First-principles data

formula & space group & system & theory & remark & result \\
\hline
TaNiTe5 & Cmcm & electrons & r²SCAN + SOC & The undoped crystal's own electrons and holes change the coefficient by 10 μV/K or more up to 10²⁰ per cm³ at 300 K, up to 10²⁰ at 600 K and up to 10²¹ at 900 K, and the second set's often at heavier doping and lower temperature too. Those values hang on the overlap, and on giving electrons and holes the same relaxation time. r2SCAN can close a real gap. HSE06 gives these bands no gap & Seebeck coefficient α for a doping density of 1e+18/cm³ at 300 K -1 μV K⁻¹; Seebeck coefficient α for a doping density of 1e+19/cm³ at 300 K -1 μV K⁻¹; Seebeck coefficient α for a doping density of 1e+20/cm³ at 300 K -1 μV K⁻¹; Seebeck coefficient α for a doping density of 1e+21/cm³ at 300 K 1 μV K⁻¹ \\
Ag2ZrS3 & No. 9 & - & r2SCAN & - & theoretical energy band gap 0.9 eV \\
Tl2TeSe2 & C2/c & - & r²SCAN+rVV10 & - & distance to the convex hull 52 meV/atom; cohesive energy 2.77 eV atom⁻¹; crystal density 7.71 g/cm^3; SOC-corrected formation energy -0.201 eV atom⁻¹ \\
filled skutterudite NpFe4P12 & - & - & r2SCAN & - & VB effective density of states at 300 K 4.2e+18 cm^-3; splitting between the top valence band and the next same-spin band 0.26 eV; energy offset to the valence-band maximum of the other spin channel 0.07 eV \\
Ca8Ir2Ag & No. 8 & - & r2SCAN & - & mean net atomic charge of Ca from Bader analysis 1.14 e; mean net atomic charge of Ir from Bader analysis -3.47 e; mean net atomic charge of Ag from Bader analysis -2.21 e \\
MnGa2S4 & Pna21 & - & r2SCAN & - & modulus of rigidity (G) 24 GPa; modulus of elasticity 61 GPa \\
Na4ScIn3S8 & No. 166 & - & r2SCAN & - & energy separation between the two highest valence bands 0.02 eV \\
indium phosphide (InP) & - & Ca–vacancy pair moving on the In sublattice, q = -4 & r2SCAN & The guest and the vacancy have formal charges of one sign, so they may repel, and be kept together only by the definition & migration energy (E_m) for three-dimensional transport 1.72 eV; highest solute-jump saddle-point energy E_sp 0.25 eV \\
BaAgSeF & P4/nmm & F vacancy & r²SCAN with HSE06 band edges & - & (+/0) charge transition level above the VBM 2.04 eV; (+/0) charge transition level below the CBM 0.23 eV \\
CdMgS2 & Cmc21 & - & TPSSh & - & theoretical energy band gap 2.1 eV \\
hafnium silicon selenide (HfSiSe) & No. 129 & - & r2SCAN & without LO-TO splitting & highest-frequency Γ mode without LO–TO splitting 340 cm^-1 \\
K2LiInAs2 & Cmce & - & HSE06 with spin-orbit coupling & - & offset of the lowest direct bandgap above the fundamental bandgap (HSE06 hybrid functional with spin–orbit interaction) 0.02 eV; HSE06 band gap reduction due to spin-orbit coupling 0.08 eV \\
h-MnScO3 & - & - & r²SCAN+U & - & VB effective density of states at 300 K 2.5e+20 cm^-3; splitting between the top valence band and the next same-spin band 0.00 eV; energy offset to the valence-band maximum of the other spin channel 0.52 eV \\
Re3PtFe4 & Fmm2 & - & PBEsol+DMFT & - & long-time d-shell moment in the paramagnet (maximum over sites) 0.407 Bohr magnetons; instantaneous d-shell moment (maximum over sites) 1.850 Bohr magnetons; quasiparticle mass renormalisation 1.373 \\
CaMgB2O5 & No. 14 & - & a hybrid's calculation of manganese's light (HSE06 ΔSCF on r²SCAN+U's structure, scaled to measurement) & - & E_em(Mn²⁺) 1.88 eV \\
Rh2Ga13 & No. 2 & - & r2SCAN & - & nearest-neighbour Rh–Ga distance 2.46 angstrom; shortest Ga–Ga distance 2.55 angstrom \\
Ti7Ga2O6 & C2/m & - & PBEsol+DMFT & - & theoretical energy band gap 0.0 eV \\
Y4N2Po3 & No. 12 & - & HSE06 & - & theoretical energy band gap 0.7 eV \\
RbAgTiF6 & No. 149 & - & r²SCAN + SOC & - & spin-orbit-induced spin splitting in the valence band 2 meV; spin-splitting energy ΔE (CB) 0.00 meV \\
TaW4Ir5 & No. 123 & - & r²SCAN-L & doubtful: it includes the strain energy of another functional's geometry & enthalpy of formation -0.3 eV atom⁻¹ \\
M-LiTa3O8 & - & Ta-site Ti, Wyckoff position 8f (0.24, 0.09, 0.75) & r²SCAN with HSE06 band edges & - & number of unpaired spins in charge state +2 1; number of unpaired spins in charge state +1 0.00; number of unpaired spins in charge state -1 0.00; number of unpaired spins in charge state -2 1 \\
VSnO4 & P-421m & 2 + 2 superlattice & optB86b-vdW+SOC & - & magnetic moment per atom 0.2 μB/atom \\
TiFe22B6 & No. 225 & - & r2SCAN & - & V/N 10 Å3/atom \\
V2Co2GaSb & No. 122 & - & r2SCAN & without LO-TO splitting & highest-frequency Γ mode without LO–TO splitting 305 cm^-1 \\